DFT results

When LaPt2GaSi (space group P4/nmm) is calculated with r2SCAN, the bulk modulus B0 is 142 GPa. We ran r²SCANh on TiO2-II (space group Pbcn) and found that its volume per atom is 10 Å3/atom. As measured, TiO2 (P42/mnm) has a volume of 10.41 Å³/atom (diffraction). When GaMgAgTe₃ (space group Cm) is calculated with HSE06 with spin–orbit coupling, the electrical conductivity per relaxation time σ/τ of the undoped material at 600 K is 0.00038 ×10¹⁸ per Ω m s and the electrical conductivity per relaxation time σ/τ of the undoped material at 900 K is 0.018 ×10¹⁸ per Ω m s. When VFe₂Se₄ (space group C2/m) is calculated with r²SCAN+rVV10, the relative change in cell parameter a (%) for a relative volume change of 1% is 0.53, the relative change in lattice constant b (%) for a volume expansion of 1% is 0.20 and the percent change in lattice parameter c per 1% change in volume is 0.43. When WV₄C₄ (space group I4/m) is calculated with PBEsol (remark: without LO-TO splitting), the highest-frequency Γ mode without LO–TO splitting is 737 cm^-1. When Sn₂Ti (space group Fddd) is calculated with r2SCAN, the number of electrons in occupied 3d states per Ti atom is 3.0, the occupied Ti 3d band centre relative to EF is -1.31 eV, the number of electrons in occupied 5s states per Sn atom is 1.5, the occupied Sn 5s band centre relative to EF is -7.07 eV, the number of electrons in occupied 5p states per Sn atom is 2.6 and the occupied Sn 5p band centre relative to EF is -2.82 eV. We ran r²SCAN with spin–orbit coupling on ordered Sn₀.₈Ge₀.₂Te (space group I4) (remark: The undoped crystal's own electrons and holes change the coefficient by 10 μV/K or more up to 10¹⁹ per cm³ at 600 K and up to 10²⁰ at 900 K, and the second set's often at heavier doping and lower temperature too. Those values hang on the gap, and on giving electrons and holes the same relaxation time. r2SCAN usually makes a gap too narrow. HSE06 gives these bands a gap of 0.35 eV) and found that its intrinsic electrical conductivity in the a direction divided by the relaxation time at 300 K is 0.037 ×10¹⁸ per Ω m s, its intrinsic electrical conductivity in the a direction divided by the relaxation time at 600 K is 1.2 ×10¹⁸ per Ω m s, its intrinsic electrical conductivity in the a direction divided by the relaxation time at 900 K is 5.5 ×10¹⁸ per Ω m s, its intrinsic electrical conductivity in the c direction divided by the relaxation time at 300 K is 0.015 ×10¹⁸ per Ω m s, its intrinsic electrical conductivity in the c direction divided by the relaxation time at 600 K is 0.43 ×10¹⁸ per Ω m s and its intrinsic electrical conductivity in the c direction divided by the relaxation time at 900 K is 2.0 ×10¹⁸ per Ω m s. We ran HISS+SOC on Sr2NiAl (space group R3m) and found that its calculated electronic band gap is 0.0 eV. When IrNb₆Si (space group Pmna) is calculated with r2SCAN, the shear modulus G is 98 GPa and the modulus of elasticity is 254 GPa. When CeRu2Si2 (space group I4/mmm) is calculated with r2SCAN, the ⟨ε2^inter⟩ (800–2500 nm) is 31. When amorphous C₉₀H₁₀ (mass density 2.588 g cm⁻³) is calculated with r²SCAN+rVV10 (remark: a learned potential made the glass; this method failed its lab check; its conductivities tend to be low), the thermal conductivity (Allen-Feldman, 600 K) is 2.90 W/m-K. When Sr2(CN2)ICl (space group Cm) is calculated with r2SCAN, the principal component of the electric field gradient at the chlorine site is -2.90 ×10²¹ V/m², the (Vxx − Vyy)/Vzz at the Cl site is 0.73, the absolute value of the nuclear quadrupole coupling constant of chlorine is 5.73 MHz and the max. NQR freq. (Cl) is 3.11 MHz. We ran r2SCAN on RuMnCrV (space group F4̄3m) and found that its stiffness coefficient c11 is 280 GPa, its stiffness coefficient c12 is 106 GPa and its stiffness coefficient c44 is 104 GPa. When AlMo₂Nb (space group P4/mmm) is calculated with r2SCAN, the near-Fermi-level density of states (DOS, window half-width ≈ 0.4 eV) is 0.864 states/eV per atom. When CoSb₃(110) [Im3̄] on top of GaN(110) [F4̄3m] is calculated with r²SCAN+rVV10, the minimum atom–atom distance between film and substrate is 1.92 Å. When a sheet of BSe (two layers, parallel, Se over B) is calculated with r²SCAN+D3(BJ), the valence band maximum below the vacuum level is 5.6 eV. When the (100) surface of Ag2GeSe2S (space group Cmc21) (ending in Se over Ag) is calculated with r²SCAN+rVV10, the Δz of surface Se (positive away from the slab center) is 0.07 Å. We ran r2SCAN on Bi₂Ag₂NaRb₃ (space group Pm) and found that its θD from the mean sound velocity is 111.2 K. When Hf3ZrRh2 (space group P4/mmm) (on the lattice of Hf3TaRh2) is calculated with rev-vdW-DF2, the near-Fermi-level density of states (DOS, window half-width ≈ 0.2 eV) is 0.779 states/eV per atom. When Cr2FeIr (space group Immm) is calculated with r2SCAN, the calculated Eg (with SOC) is 0.00 eV. When RuRh₂MgO₆ (space group R3) is calculated with HSE06, the calculated minimum vertical gap between the valence and conduction bands is 1.77 eV. When SnMgO₃ (space group P2₁/m) is calculated with PBEsol, the softest optical mode frequency at q = 0 (negative if unstable) is 89.46 cm^-1. We ran PBEsol on AgHg2AlSe4 (space group I-42m) and found that its calculated electronic band gap is 0.0 eV. We ran r²SCAN+rVV10 on amorphous Ta84W16 oxide (remark: a learned potential made the glass) and found that its cv (harmonic, 100 K) is 0.131 kJ/(kg K), its cv (harmonic, 150 K) is 0.190 kJ/(kg K), its cv (harmonic, 200 K) is 0.235 kJ/(kg K), its cv (harmonic, 250 K) is 0.269 kJ/(kg K), its cv (harmonic, 300 K) is 0.295 kJ/(kg K) and its cv (harmonic, 400 K) is 0.330 kJ/(kg K).